compound  space group  case  functional  remark  bulk modulus B [GPa]  expt.
Zn₅HgSe₂Te₄  P3m1, trigonal  -  DFT (PBE)  -  44  -
chalcopyrite copper gallium ditelluride  -  -  DFT (PBEsol)  -  56  bulk modulus 51.5 GPa (from speeds of sound)
CeCo₃Ni₂  P6/mmm, hexagonal  -  r2SCAN meta-GGA  -  151  -
Ca₃MgS₄  Pm3̄m, cubic  -  DFT (PBEsol)  -  65  -
dimanganese boride  I4/mcm, tetragonal  -  DFT (PBE)  -  251  -
Na₂SiS₃  Cc, monoclinic  -  r²SCAN+rVV10  -  32  -
Cs₃NaF₄  Pm3̄m, cubic  -  DFT (PBE)  -  23  -
neodymium pyrosilicate  P2₁/c, monoclinic  -  r2SCAN meta-GGA  -  111  -
ZrPtGe  F4̄3m, cubic  -  PET-OMAD-S (machine-learned potential)  -  149  -
Ca₃AsCl₃  Pm3̄m, cubic  -  DFT (PBEsol)  -  41  -
NaCl-type sodium bromide  -  at 2 GPa  DFT (PBEsol)  -  31  NaBr (Fm-3m) at ambient pressure: bulk modulus 19.6 GPa (adiabatic)
γ-cuprous bromide  -  -  DFT (PBEsol)  -  54  bulk modulus 39 GPa (zincblende)
RuTe2  Pa-3  -  r²SCAN+rVV10  -  126  -
Nb  Im-3m  -  DFT (PBE)  -  173  bulk modulus 170.2 GPa (bcc)
ZnSiN2  P3m1  -  PET-OMAD-S+D3(BJ) (machine-learned potential)  -  191  -
rock-salt tantalum monocarbide  -  at 2 GPa  PET-OMAD-S (machine-learned potential)  -  316  TaC (Fm-3m) at ambient pressure: bulk modulus 344 GPa (room-temperature experiment of Brown et al. 1966)
RbMnSb  P4/nmm, tetragonal  -  r²SCAN+rVV10  -  25  -
MoMnB2  Amm2  -  r2SCAN meta-GGA  -  256  -
beryllium sulphate  I4̄, tetragonal  -  PET-OMAD-S (machine-learned potential)  -  32  -
TaNb  Pm-3m  -  MACE-MPA-0 (machine-learned potential)  -  174  -
Lu₂VPO₈  I4̄m2, tetragonal  -  DFT-LDA  -  167  -
LaPb3  Pm-3m  at 8 GPa  PET-OMAD-S (machine-learned potential)  -  84  -
Mo₃Ag  Pm3̄n, cubic  -  DFT (PBEsol)  -  246  -
ScAlN₂  P3m1, trigonal  -  DFT (PBEsol)  -  162  -
MnMgSe₂  R3m, rhombohedral  -  MACE-MPA-0 (machine-learned potential)  not the ground state  45  -
NbMo  Pm-3m  -  DFT (PBE)  -  216  -